{"compound": "Sc6FeTe2", "space_group": "P-62m, #189", "system": "double counting: fixed, kelvin: 600", "expt.": "Sc6FeTe2 (P-62m): band gap 0 eV (a metal, no gap), Sommerfeld coefficient 72.99 mJ/(mol K²) (from 1.9 to 3.5 K, from the heat capacity, on a polycrystal)", "method": "r²SCAN+DMFT at 600 K with a fixed double counting, paramagnetic", "band gap of the paramagnetic state from DMFT [eV]": 0.0, "DFT+DMFT mass enhancement factor": 1.09, "γ_DMFT per f.u. [mJ/(mol K²)]": 20.7}
{"compound": "L10 TiRh", "expt.": "TiRh (phase not stated): band gap 0 eV (a metal, no gap), Sommerfeld coefficient 4.92 mJ/(mol K²) (low-temperature specific heat)", "method": "PBEsol+DMFT at 600 K with a fixed double counting, paramagnetic", "band gap of the paramagnetic state from DMFT [eV]": 0.0, "DFT+DMFT mass enhancement factor": 1.21, "γ_DMFT per f.u. [mJ/(mol K²)]": 7.8, "instantaneous local moment from dynamical mean-field theory [μB]": 1.59, "local magnetic moment at long times in dynamical mean-field theory [μB]": 0.21}